First-principles data

formula	space group	method	remark	result	experiment
Y10Sb3Se7	C2/m	r²SCAN+rVV10	-	states at the Fermi level 0.44 per eV per atom	-
MoNi5Zn4	P4/mmm	r²SCAN	-	resistivity times mean free path along worst axis 11.9 ×10⁻¹⁶ Ω m²	-
Sr2Ag12Ga5	R-3m, rhombohedral	r²SCAN	-	interband ε2 (0.5 eV) 110; interband ε2 (0.75 eV) 106; interband ε2 (1 eV) 65; interband ε2 (1.25 eV) 38; interband ε2 (1.5 eV) 26; interband ε2 (2 eV) 13	-
BiRe2O6	C2/c, monoclinic	HSE06+SOC	-	undoped conductivity over relaxation time (third, 300 K) 9.2 ×10¹⁸ per Ω m s; undoped conductivity over relaxation time (third, 600 K) 9.5 ×10¹⁸ per Ω m s; undoped conductivity over relaxation time (third, 900 K) 9.7 ×10¹⁸ per Ω m s	-
Sr2InNbO6	P2_1/c, monoclinic	r²SCANh	-	lattice constant a 5.721 Å; lattice constant b 5.751 Å; lattice constant c 9.921 Å; cell angle β 125.30 degrees	a = 5.735, b = 5.742 Å (neutron powder diffraction, on the paper's own axes)
VIr3	P6_3/mmc, hexagonal	PBEsol+DMFT	-	computed band gap 0.00 eV	-
Fm-3m ThO2(111) on R-3m RbHoS2(0001)	-	r²SCAN+rVV10	-	work of separation 0.179 J/m²; shortest distance across 3.21 Å; interface dipole 0.191 eV	-
4H-SiC covered by Ta0.6Al0.4O2.1	-	r²SCAN with hybrid band edges	a learned potential made the glass	hole barrier 2.47 eV	-